Simulation summary

Within r2SCAN, Pd2AuGa2 (P4/mbm, No. 127) is found to have a wavelength (dip in reflectance) of 670 nm and a reflectance (dip in reflectance) of 49 %.

YAu2GaAl (P4/nmm) was studied in r2SCAN, where its theoretical band gap with spin-orbit coupling equals 0.00 eV.

Rb2Pt2Ge (R-3m, No. 166) was studied in r2SCAN+rVV10, where its net moment equals 0.00 μB/atom.

Ca2B6O11 (P21/c, No. 14) was studied in r2SCAN, where its hydrostatic bulk modulus equals 90.9 GPa.

CrF3 (R-3c) was studied in HSE06, where its theoretical band gap equals 5.31 eV.

ordered Mn2Ga0.5Al0.5C (P-6m2, No. 187) was studied in r2SCAN, where its unscreened plasma energy of free electrons equals 2.63 eV, its least unscreened plasma energy over polarisations equals 2.02 eV, its lowest plasmon equals 13.37 eV, its sunlight absorbed by an opaque piece equals 47 %, its daylight through a 10 nm film equals 19 % and its width of hyperbolic range equals 0.00 eV.

Within r2SCAN, Ni2Ag3 (R-3m, No. 166) (on the lattice of Pt2Ag3) (remark: without LO-TO splitting) is found to have a top optical phonon of 162 cm-1.

Within r2SCAN+rVV10 with HSE06 band edges, InAs (110) [F-43m]/CdS (110) [F-43m] is found to have a valence offset (film less substrate) of 1.39 eV and a conduction offset (film less substrate) of -0.434 eV.

Measurements on DyVO4 (I41/a) find a highest zone-centre phonon of 825 cm⁻¹ (Raman). scheelite DyVO4 was studied in r2SCAN, harmonic, where its lowest optical phonon at Γ (negative if imaginary) by r2SCAN equals 117 cm⁻¹, its highest phonon at Γ without the LO shift by r2SCAN equals 850 cm⁻¹, its lowest phonon among the waves that double the cell (negative if imaginary) by r2SCAN equals 77 cm⁻¹, its most imaginary phonon (negative, or 0 if there is none) by r2SCAN equals 0 cm⁻¹, its top of the phonon spectrum by r2SCAN equals 921 cm⁻¹ and its mean phonon frequency by r2SCAN equals 386 cm⁻¹.

Within r2SCAN+SOC, n-type conduction in ordered Mg0.25Hg0.75Te (P-43m, No. 215) (remark: The undoped crystal's own electrons and holes change the coefficient by 10 μV/K or more up to 10¹⁸ per cm³ at 600 K and up to 10¹⁸ at 900 K, and the second set's often at heavier doping and lower temperature too. Those values hang on the gap, and on giving electrons and holes the same relaxation time. r2SCAN usually makes a gap too narrow. HSE06 gives these bands a gap of 0.48 eV) is found to have a Seebeck coefficient at 300 K (doping 1e+18 per cm³) of -99 μV/K and a Seebeck coefficient at 300 K (doping 1e+19 per cm³) of -42 μV/K.

Within r2SCAN, GdZrB4 (P6/mmm, No. 191) is found to have a bulk modulus of 197 GPa.

YSc5Ru4 (P4/mmm, No. 123) was studied in r2SCAN, where its mean interband ε2 from 800 to 2500 nm equals 32.

A fluorine substitutional on oxygen in double perovskite Ca2MgWO6 (site 4e at 0.26 0.72 0.45) was studied in r2SCAN with HSE06 band edges (remark: further charges may be stable), where its unpaired electrons (charge +1) equals 0.00 and its unpaired electrons (charge 0) equals 1.

La2Ti3O9 (C2/m, No. 12) was studied in the study of doping limits (r2SCAN, against HSE06's band edges), where its n-type doping limit below the conduction-band bottom equals -0.03 eV.

Co2NiAl (P4/mmm, No. 123) was studied in HSE06, where its volume equals 11.7 Å³/atom.

Sc4Nb5C4N5 (P-3m1, No. 164) (spin-orbit: if heavy) was studied in r2SCAN with the coupling to phonons, where its Sommerfeld coefficient γ in r2SCAN, with any correction for spin-orbit coupling equals 20.23 mJ/(mol K²).